Computed values

crystal & space group & functional & volume [Å³ per atom] & measured \\
\hline
CoPd5 & Cmmm & r²SCAN & 14.5 & - \\
SrPdBi3 & Pmn21 & r²SCAN+rVV10 & 29.6 & - \\
BaMgGe & P4/nmm & HSE06 & 28.9 & volume 28.42 Å³/atom (diffraction) \\
Y$_{2}$MoCoSi$_{2}$C & Cm & r²SCAN & 16.5 & - \\
KNa$_{2}$LiH$_{4}$ & Cmcm & r²SCAN & 14.7 & - \\
MgZrO$_{3}$ & R$\bar{3}$c & r²SCAN & 12.1 & - \\
MgNi$_{2}$H$_{3}$ & Cmce & r²SCAN & 7.6 & - \\
Pt$_{2}$Ni$_{2}$Ru$_{3}$Rh & I4mm & HISS & 13.0 & - \\
SrHfO$_{3}$ & R$\bar{3}$ & HSE06 & 14.8 & - \\
Cr3Si-type Nb$_{3}$Al & - & rVV10 & 17.8 & - \\
Ca$_{8}$AuAs$_{5}$ & I$\bar{4}$ & r²SCAN+rVV10 & 25.3 & - \\
LiAg$_{2}$AsSe$_{4}$ & I$\bar{4}$ & r²SCAN+rVV10 & 24.6 & - \\